1. Sr3CaPt2 (space group C2/m): r2SCAN formation energy -0.7 eV/atom
2. Nb2WGe6 (space group No. 21): r2SCAN+SOC formation energy -0.1 eV/atom
3. Na3TaO4 (space group No. 121): SCAN (remark: doubtful: it includes the strain energy of another functional's geometry) formation energy -2.5 eV/atom
4. Al6N3As2Bi (space group Cm): PET-MAD-S 1.6 (machine-learned potential) formation energy -0.6 eV/atom
5. BaCu3As3 (space group No. 223): r2SCAN formation energy -0.4 eV/atom
6. LaTa3W2MoS12 (space group P21/m): r2SCAN+rVV10 formation energy -1.3 eV/atom
7. Sr2Rh4Bi3Sb (space group No. 115): r2SCAN formation energy -0.5 eV/atom
8. TiMn2Pt3 (space group No. 65): r2SCAN formation energy -0.8 eV/atom
9. ordered ZnS0.5Se0.5 (space group No. 122): AM05 formation energy -0.7 eV/atom
10. K3Au (space group No. 12): r2SCAN+rVV10 formation energy -0.1 eV/atom
11. Y4AuAsTe2 (space group No. 10): r2SCAN+rVV10 formation energy -1.5 eV/atom
12. TlPa2Cl8 (space group No. 2): r2SCAN+rVV10 formation energy -2.1 eV/atom
13. Y3Ag4Si4 (space group Immm): r2SCAN formation energy -0.5 eV/atom
14. LiPbCoH6 (space group No. 156): RPA@r2SCAN (remark: doubtful: it includes the strain energy of another functional's geometry) formation energy 0.1 eV/atom
15. Cs3Cu2I (space group P4/mmm): MS0 (remark: doubtful: it includes the strain energy of another functional's geometry) formation energy -0.2 eV/atom
16. eulytine-type Bi4Ge3O12: r2SCAN+rVV10 formation energy -1.7 eV/atom
17. Li3Ba2GaBi4 (space group P-4m2): r2SCAN+rVV10 formation energy -0.8 eV/atom
18. Ir5Cu2Ni (space group No. 166): PBEsol formation energy 0.3 eV/atom
19. Ca6Pt2O (space group No. 14): r2SCAN formation energy -1.2 eV/atom
20. MnZn2Al (space group No. 123): r2SCAN formation energy -0.2 eV/atom
21. Ho2Co3Ge5 (space group No. 15): r2SCAN formation energy -0.5 eV/atom
22. CoNi7B8 (space group Cmm2): r2SCAN formation energy -0.2 eV/atom
23. AuCuO2 (space group No. 166): MACE-MPA-0 (machine-learned potential) formation energy -0.2 eV/atom
24. Zn2CoAsO6 (space group C2/c): r2SCAN+U formation energy -1.5 eV/atom
25. γ-CsPbI3 (space group Pnma): r2SCAN+rVV10 formation energy -1.2 eV/atom; vs experimental value: formation enthalpy -1.117 eV/atom (solution calorimetry in DMSO)
26. BaBiO2I (space group No. 63): HSE06+D3 formation energy -2.0 eV/atom
27. CrFeCoGe (space group No. 44): r2SCAN formation energy 0.0 eV/atom
28. C10H8I2N2Pd (space group No. 15): r2SCAN+rVV10 formation energy 0.0 eV/atom
29. PbZn3S4 (space group No. 215): r2SCAN formation energy -0.7 eV/atom
30. CaMgHfZrN4 (space group No. 10): PBEsol formation energy -1.6 eV/atom
31. Li5Ni2CoMn2O10 (space group No. 1): r2SCAN+U formation energy -1.9 eV/atom
32. Rb2ZnSiTe4 (space group No. 121): MS2 (remark: doubtful: it includes the strain energy of another functional's geometry) formation energy -0.6 eV/atom